Calculated properties

PtIrSi [#216]; DFT-PBE; mass density: 15.07 g/cm3; decomposition energy ΔEd (compound minus competing phases): -50 meV/atom; E_coh per atom: 6.48 eV/atom; D(EF): 0.31 per eV per atom
HgCs₂Se₂ [#55]; r²SCAN+rVV10; mass density: 5.19 g/cm3; decomposition energy ΔEd (compound minus competing phases): -37 meV/atom; E_coh per atom: 2.59 eV/atom
BeOsCo [#74]; DFT-r2SCAN; mass density: 13.89 g/cm3; E_coh per atom: 5.64 eV/atom; D(EF): 0.62 per eV per atom
In₃Pt₂ [#164]; DFT-PBEsol; mass density: 12.31 g/cm3; average nearest-neighbor distance: 2.726 Å; cell parameter a: 4.541 Å; unit cell dimension c: 5.546 Å; average Pt-site bond length (11 nearest neighbors): 2.893 Å; vs lab value: a = 4.53, c = 5.51 Å (D5_13)
Re₂Hf₂SiH₅ [#129]; DFT-r2SCAN; mass density: 13.29 g/cm3; decomposition energy ΔEd (compound minus competing phases): 125 meV/atom; E_coh per atom: 4.70 eV/atom; D(EF): 0.32 per eV per atom
K3Ni3MnO8 [C2/m]; r²SCAN+U; mass density: 4.33 g/cm3; decomposition energy ΔEd (compound minus competing phases): 64 meV/atom
LuRh3B [Pm-3m]; DFT-PBEsol; mass density: 11.73 g/cm3; average nearest-neighbor distance: 2.231 Å; cell parameter a: 4.121 Å; average Lu-site bond length (12 nearest neighbors): 2.914 Å; vs lab value: a = 4.12 Å (diffraction)
YSeCl₇ [#146]; r²SCAN+D4; mass density: 2.69 g/cm3; decomposition energy ΔEd (compound minus competing phases): 118 meV/atom
iron tetrapolyvanadate (Fe₂V₄O₁₃) [#83]; r²SCAN+U; mass density: 2.12 g/cm3; vs lab value: Fe2V4O13 (phase not stated): density 3.12 g/cm³ (crystalline phase)
Zn₂Ir₂Th [#139]; DFT-r2SCAN; mass density: 13.53 g/cm3; E_coh per atom: 5.21 eV/atom; D(EF): 0.50 per eV per atom
PdSrS [#63]; DFT-r2SCAN; mass density: 5.57 g/cm3; E_coh per atom: 4.36 eV/atom
BiPbZr₆ [#210]; DFT-r2SCAN; mass density: 8.70 g/cm3; decomposition energy ΔEd (compound minus competing phases): 34 meV/atom; E_coh per atom: 5.16 eV/atom; D(EF): 1.10 per eV per atom
HfCu [P21/m]; DFT-PBE; mass density: 11.68 g/cm3; decomposition energy ΔEd (compound minus competing phases): 50 meV/atom; E_coh per atom: 5.09 eV/atom; D(EF): 0.93 per eV per atom
Os₃ThNdSi₃ [#129]; DFT-r2SCAN; mass density: 11.51 g/cm3; decomposition energy ΔEd (compound minus competing phases): 32 meV/atom; D(EF): 0.47 per eV per atom
MnSrCl₄ [#88]; r²SCAN+U; mass density: 2.98 g/cm3; decomposition energy ΔEd (compound minus competing phases): 16 meV/atom
Cr₂AuLiO₄ [#164]; r²SCAN+U; mass density: 7.46 g/cm3; decomposition energy ΔEd (compound minus competing phases): 12 meV/atom